Calculated properties

HSE06+D3 run on WMoS2Se2 (P2/m), 2D slab, 2 layers thick finished: computed smallest direct gap = 2.132 eV; vs experiment: WMoS2Se2 (alloy, P63/mmc): optical gap 1.74 eV (nanostructure, UV-Vis absorbance)
r2SCAN0 run on Al2Ge2TeSe (P2/m) finished: computed smallest direct gap = 2.407 eV
GGA-PBEsol run on Sr2BiTaO6 (Amm2), fixed Ba2BiTaO6 cell finished: computed smallest direct gap = 1.785 eV
HSE run on ilmenite-type LiNbO3, biaxial ε_∥ = +1%, (11-20) plane finished: computed smallest direct gap = 5.582 eV, energy relative to the unstrained structure = 0.991 meV per atom, average in-plane stress (tensile positive) = 1.416 GPa; vs experiment: unstrained LiNbO3 (R3c): smallest direct gap 3.9 eV (single crystal, 298 K, direct transition)
GW (G₀W₀@PBE) run on In2GaP3 (P3m1), -1.5% biaxial strain in the (0001) plane finished: computed smallest direct gap = 1.196 eV
evGW0@r2SCAN run on Mg6SO3Se2 (P1), pressure: 3 GPa finished: computed smallest direct gap = 4.813 eV
HLE17 run on PbZn3STe3 (R3m), fixed HgZn3STe3 cell finished: computed smallest direct gap = 1.427 eV
HSE run on La2GeMoO8 (I-4), biaxial ε_∥ = +2.4%, (001) plane finished: computed smallest direct gap = 4.040 eV
HISS run on BaScLiSSe2 (Cmcm), biaxial ε_∥ = -1%, (100) plane finished: computed smallest direct gap = 2.769 eV, energy relative to the unstrained structure = 1.676 meV per atom, average in-plane stress (tensile positive) = -1.169 GPa
HSE run on ScAl5B2N8 (P3m1) finished: computed smallest direct gap = 3.450 eV, hole effective mass (harmonic mean over directions) = 1.144 m_e
B3PW91 run on zinc-blende BeTe, ε_biax = +1.6% in the (111) plane, all other strains zero finished: computed smallest direct gap = 4.724 eV; vs experiment: unstrained BeTe (zinc blende, F-43m): smallest direct gap 4.1 eV (300 K, optical reflection)
GGA-PBEsol run on LiScTe2 (P3m1) finished: computed smallest direct gap = 1.188 eV
HSE run on InGaAl4P2Sb4 (Cm) finished: computed smallest direct gap = 1.445 eV
HSE run on InGa4P2Sb3 (I-4m2), on the lattice of InGa4P2As3 (remark: doubtful: a control may not isolate what it is meant to, or may not be quite as described) finished: computed smallest direct gap = 0.965 eV
GGA-PBEsol run on HfSn3O8 (P-4m2) finished: computed smallest direct gap = 2.383 eV
HSE run on BAlAs2 (Pmm2), biaxial ε_∥ = +3%, (001) plane finished: computed smallest direct gap = 0.800 eV, energy relative to the unstrained structure = 17.47 meV per atom, average in-plane stress (tensile positive) = 5.031 GPa
HSE run on MgHg3S4 (P3m1), +4.5% shear strain between [1-100] and [0001] finished: computed smallest direct gap = 0.966 eV, energy relative to the unstrained structure = 2.526 meV per atom, shear stress component = 0.717 GPa
DFT-LDA run on ScAl3B2N6 (P3m1), pressure: 10 GPa finished: computed smallest direct gap = 2.066 eV
HSE run on Li2BrI (0 1 0) surface (Cm), film 10.8 angstroms in thickness finished: computed smallest direct gap = 5.496 eV
AK13 run on 1T-SnSe2, uniaxial [0001] strain of -1% finished: computed smallest direct gap = 1.839 eV; vs experiment: unstrained SnSe2 (P-3m1): smallest direct gap 1.62 eV (optical measurement)
GW (G₀W₀@HSE06) run on Hf2Ni2AlAs (I-42d), +2% uniaxial strain along [001] finished: computed smallest direct gap = 1.126 eV
HLE17 run on SrPdH6 (R-3m) finished: computed smallest direct gap = 3.003 eV
DFT-LDA run on wurtzite GaP (P63mc), -1.5% biaxial strain in the (10-10) plane finished: computed smallest direct gap = 1.098 eV; vs experiment: GaP (wurtzite, P63mc): band gap 2.13 eV (nanostructure, 4 K)
HSE run on CuIn2SbSe2 (I-4m2) finished: computed smallest direct gap = 0.253 eV